compound; symmetry; theory; energy above hull (E_hull) [meV per atom]; E_coh [eV/atom]; total density of states (TDOS) at EF [per eV per atom]; bare electronic specific heat coefficient γ [mJ/(mol K²)]; density [g/cm^3]; E_form (SOC) [eV/atom]; lab value
MgAu2In2; Pmmn; r2SCAN; 19; 3.08; 0.27; 3.20; 10.14; -0.425; -
YbNi2; Fd-3m; r2SCAN; 0.0; 4.09; 1.66; 11.70; 11.01; -0.349; Sommerfeld coefficient = 573 mJ/(mol K²) (at a low temperature), formation enthalpy = -96.01 kJ/mol (Knudsen effusion vapour pressures)